{"compound": "potassium plutonium tin telluride K2PuSnTe4", "space_group": "P2/m, #10", "method": "r²SCAN+rVV10", "plasma frequency [eV]": 1.58, "r.m.s. Fermi speed [×10⁵ m/s]": 2.35, "bulk resistivity × electron mean free path [×10⁻¹⁶ Ω m²]": 50.9, "lowest Drude plasma frequency [eV]": 0.33, "maximum plasma frequency [eV]": 2.02, "best-axis ρλ [×10⁻¹⁶ Ω m²]": 30.5}
{"compound": "YTlSSe", "space_group": "P-6m2, #187", "method": "GGA-PBEsol", "B_0 [GPa]": 48}
{"compound": "copper niobium oxide CuNbO3", "space_group": "P21/c, #14", "method": "HSE06 with spin–orbit coupling", "undoped thermopower S at 900 K with relaxation time inversely proportional to the DOS [uV/K]": -980}
{"compound": "francium rubidium yttrium bromide Fr2RbYBr6", "space_group": "Fm-3m, #225", "method": "r²SCAN+rVV10", "V_zz(Fr) [×10²¹ V/m²]": 0.00, "V_zz(Rb) [×10²¹ V/m²]": 0.00, "V_zz(Y) [×10²¹ V/m²]": 0.00, "V_zz(Br) [×10²¹ V/m²]": 5.46, "η of the EFG at Br": 0.00, "absolute value of the nuclear quadrupole coupling constant of bromine [MHz]": 40.8}
{"compound": "Nb2Ni3Si", "space_group": "R-3m", "method": "r²SCAN", "heat of formation [eV per atom]": -0.5}
{"compound": "copper zinc indium selenide CuZn2InSe4", "space_group": "I-42m, #121", "method": "r²SCAN", "NLO coefficient d_powder [pm/V]": 23.5, "maximum SHG coefficient d for parallel pump and harmonic polarizations [pm/V]": 32.1, "Miller's rule coefficient Δ [pm/V]": 0.065}
{"compound": "strontium gallium nitride Sr3Ga3N5", "space_group": "P-1, #2", "method": "r²SCAN", "electron Fröhlich coupling constant": 0.957, "conduction-band polaron binding energy [meV]": 51, "effective mass of the electron polaron [m_e]": 0.27, "Fröhlich polaron coupling constant for holes": 2.36, "hole-polaron binding energy E_b [meV]": 127, "average longitudinal optical (LO) phonon energy [meV]": 53}
{"compound": "Pu(SeO3)2", "space_group": "P21/c", "method": "r²SCAN+U", "magnetization M [μB per atom]": 0.4}
{"compound": "Nb2MoSn intermetallic", "space_group": "P42/mmc, #131", "method": "r²SCAN", "plasma energy ħω_p along a [eV]": 2.3, "plasma frequency ω_p along c [eV]": 2.4}
{"compound": "Ti3WRu4 intermetallic", "space_group": "R-3m, #166", "system": "(11-20) facet, 10.8 Å thick film", "method": "HSE12s", "work function φ [eV]": 4.7}
{"compound": "Sn(100)/VN(110) stack", "method": "r²SCAN+rVV10", "ideal work of separation [J/m²]": 1.80, "W_ad (capped at 2γ_metal) [J/m²]": 1.19, "Young contact angle θ_Y [deg]": 0, "interfacial distance [Å]": 2.23}
{"compound": "Ga3Al2AsSb4", "space_group": "Imm2", "system": "+1.5% uniaxial strain along [010], other dimensions held", "method": "optB88-vdW", "calculated min. direct gap [eV]": 0.162}
{"compound": "lutetium rhodium boride Lu2Rh5B4", "space_group": "Fmmm, #69", "method": "HSEsol+SOC", "calculated E_g [eV]": 0.0}
{"compound": "HoTaO4", "space_group": "C2/c", "system": "Zr on Ho's site", "method": "the study of a defect in HSE06 (with r²SCAN's lattice and size correction)", "remark": "4f levels left out", "E_C − E_D of the dopant (HSE06) [eV]": 0.75, "defect acceptor ionization energy E_A − E_V calculated with HSE06 [eV]": 5.39, "distance of the deepest charge transition level from the closer band edge, calculated with HSE06 [eV]": 0.75}
{"compound": "gallium nitride GaN", "system": "tin-for-gallium substitution adjacent to a tin-for-gallium substitution", "method": "r²SCAN", "remark": "at or just beyond a band edge in HSE06", "trap level E_t − E_v (0/1+) [eV]": 2.58}
{"compound": "yttrium titanium phosphide YTiP", "space_group": "Pnma, #62", "method": "r²SCAN", "plasma frequency [eV]": 0.62, "r.m.s. Fermi speed [×10⁵ m/s]": 1.62, "bulk resistivity × electron mean free path [×10⁻¹⁶ Ω m²]": 232, "lowest Drude plasma frequency [eV]": 0.54, "maximum plasma frequency [eV]": 0.72, "best-axis ρλ [×10⁻¹⁶ Ω m²]": 186}
{"compound": "CaBe2Ge2-type YIr2Si2", "method": "r²SCAN", "calculated E_g^SOC [eV]": 0.00, "lab value": "band gap = 0 eV (a metal, no gap)"}
{"compound": "Pd14AgSn intermetallic", "space_group": "P4/mmm, #123", "method": "r²SCAN", "per-atom electron population of the occupied Sn(5p) states": 2.4, "band center ε_5p − E_F of occupied Sn states [eV]": -4.24}
{"compound": "Sr3ZnON2", "space_group": "P4/mmm, #123", "method": "r²SCAN", "first-neighbor distance r(Zn–N) [Å]": 1.82, "first-neighbor distance r(Sr–O) [Å]": 2.45, "first-neighbor distance r(Sr–N) [Å]": 2.63}
{"compound": "BaSrScO4", "space_group": "I4mm", "method": "r²SCAN", "crystallographic density D_x [g/cm^3]": 5.01}
{"compound": "vanadium telluride V3Te", "space_group": "Pm-3n, #223", "method": "r²SCAN", "real permittivity ε′ at 633 nm": -2.4, "optical dielectric constant (imaginary part, 633 nm)": 41}
{"compound": "rhombohedral BaTiO3", "space_group": "R3m, #160", "system": "(11-20) plane strained biaxially by +0.8%", "method": "MACE-MPA-0 (machine-learned potential)", "volume per atom [Å^3/atom]": 14, "lab value": "unstrained BaTiO3 (R3m): volume = 12.84 Å³/atom (diffraction)"}
{"compound": "Fe6CoPt intermetallic", "space_group": "P4/mmm, #123", "method": "r²SCAN", "magnitude of m_s(Co) with SOC [Bohr magnetons]": 1.98, "magnitude of m_s(Pt) with SOC [Bohr magnetons]": 0.58, "total spin mag. moment incl. SO coupling [μB per formula unit]": 19.18}
{"compound": "Sc4Hf2Zr intermetallic", "space_group": "Immm, #71", "method": "r²SCAN", "total spin mag. moment incl. SO coupling [μB per formula unit]": 1.04}
{"compound": "SrCu2SiAs", "space_group": "I4mm, #107", "method": "r²SCAN", "crystallographic density D_x [g/cm^3]": 5.905, "nearest-neighbor distance averaged over all atoms [Å]": 2.569, "unit-cell parameter a [Å]": 4.187, "unit-cell parameter c [Å]": 10.19, "average distance from the Cu site to its 4 nearest neighbors [Å]": 2.468}
{"compound": "Nd3Ni6Si2", "space_group": "Im-3m", "method": "r²SCAN", "elastic constant C11 [GPa]": 177, "elastic constant C12 [GPa]": 82.6, "elastic constant C44 [GPa]": 71.4}
{"compound": "breyite (CaSiO3)", "space_group": "P-1, #2", "method": "r²SCAN+rVV10", "electron effective mass [m_e]": 0.51}
{"compound": "rhombohedral perovskite CsGeBr3", "method": "r²SCAN and r²SCAN+rVV10", "remark": "signs depend on the cell's orientation", "EO coefficient r51 [pm/V]": -32.1, "EO coefficient r33 [pm/V]": -21.2, "EO coefficient r22 [pm/V]": 19.6, "EO coefficient r13 [pm/V]": -16.5}
{"compound": "bismuth ruthenium oxide Bi12RuO20", "space_group": "I23, #197", "method": "r²SCAN", "energy above the convex hull [meV atom⁻¹]": 41, "cohesive energy per atom [eV per atom]": 3.98, "crystallographic density D_x [g/cm^3]": 9.08, "DFT+SOC formation energy [eV per atom]": -1.081}
{"compound": "Co2As2O5", "space_group": "P-1, #2", "method": "r²SCAN+U shifted to the HSE06 gap", "direct optical absorption onset E_onset at 1 μm⁻¹ [eV]": 4.08, "calculated absorption threshold measured from the band-gap energy [eV]": 0.23, "direct optical absorption onset E_onset at 10 μm⁻¹ [eV]": 4.90, "direct absorption coefficient at 589 nm [per μm]": 0.00, "theoretical maximum power conversion efficiency of a 0.5 μm thick solar cell from direct absorption [%]": 0.0}
{"compound": "La2RuIn8", "space_group": "P4/mmm", "method": "r²SCAN", "calculated E_g [eV]": 0.0}
{"compound": "Ag2CdGeTe4", "space_group": "I-4, #82", "method": "HSE06 with spin–orbit coupling", "undoped thermopower S at 600 K with relaxation time inversely proportional to the DOS [uV/K]": -507, "undoped thermopower S at 900 K with relaxation time inversely proportional to the DOS [uV/K]": -329}